Calculated properties

PBEsol run on TiMnCo2Ir2Ga2 (P-4m2) finished: minority-spin electron-phonon coupling constant λ = 0.019, electron–phonon transport coupling constant λtr for minority-spin carriers = 0.018
r2SCAN run on intermetallic HfZrAl4 (F-43m) finished: λ = 0.07, partial λ of the lowest three phonon branches relative to λ_tot = 26 %, superconducting Tc = 0.00 K, superconducting critical temperature Tc (anisotropic calculation) = 0.00 K, Sommerfeld constant γ including the electron-phonon factor (1 + λ) = 2.5 mJ/(K² mol of formula units), Fermi-level density of states g(EF) summed over spin = 0.17 per eV per atom
r2SCAN run on ZrRhGe (Pnma) finished: λ = 0.62, partial λ of the lowest three phonon branches relative to λ_tot = 17 %, superconducting Tc = 3.0 K, superconducting critical temperature Tc (anisotropic calculation) = 3.1 K, McMillan superconducting critical temperature = 3.2 K, Allen–Dynes Tc = 3.3 K
r2SCAN run on erbium copper antimonide ErCuSb2 (P4/nmm) finished: λ = 0.42, partial λ of the lowest three phonon branches relative to λ_tot = 30 %, superconducting Tc without 4f moments = 0.23 K, superconducting critical temperature Tc in anisotropic theory with 4f magnetism ignored = 0.35 K, McMillan superconducting critical temperature in the absence of 4f moments = 0.29 K, Tc (Allen-Dynes, no 4f moments) = 0.29 K
PBEsol with spin–orbit coupling run on intermetallic BaZnIn2Sn (I4mm) finished: λ = 0.28, partial λ of the lowest three phonon branches relative to λ_tot = 33 %, superconducting Tc = 0.00 K, superconducting critical temperature Tc (anisotropic calculation) = 0.00 K, Sommerfeld constant γ including the electron-phonon factor (1 + λ) = 3.3 mJ/(K² mol of formula units), Fermi-level density of states g(EF) summed over spin = 0.22 per eV per atom
PBEsol with spin–orbit coupling run on intermetallic La3Mg3Pt2Cu (P-62m) finished: λ = 0.48, partial λ of the lowest three phonon branches relative to λ_tot = 18 %, superconducting Tc = 0.66 K, superconducting critical temperature Tc (anisotropic calculation) = 0.69 K, McMillan superconducting critical temperature = 0.75 K, Allen–Dynes Tc = 0.77 K
r2SCAN run on strontium palladium arsenide SrPd2As2 (I4/mmm) finished: λ = 0.63, partial λ of the lowest three phonon branches relative to λ_tot = 57 %, superconducting Tc = 1.5 K, superconducting critical temperature Tc (anisotropic calculation) = 1.9 K, McMillan superconducting critical temperature = 1.7 K, Allen–Dynes Tc = 1.8 K; vs lab value: electron–phonon coupling constant = 0.443 (by McMillan's formula, inverted McMillan formula from Tc and the Debye temperature), superconducting temperature = 0.92 K (ThCr2Si2 type, collapsed tetragonal)
PBEsol run on intermetallic Fe5Rh3 (Im-3m) finished: minority-spin electron-phonon coupling constant λ = 0.43, electron–phonon transport coupling constant λtr for minority-spin carriers = 0.45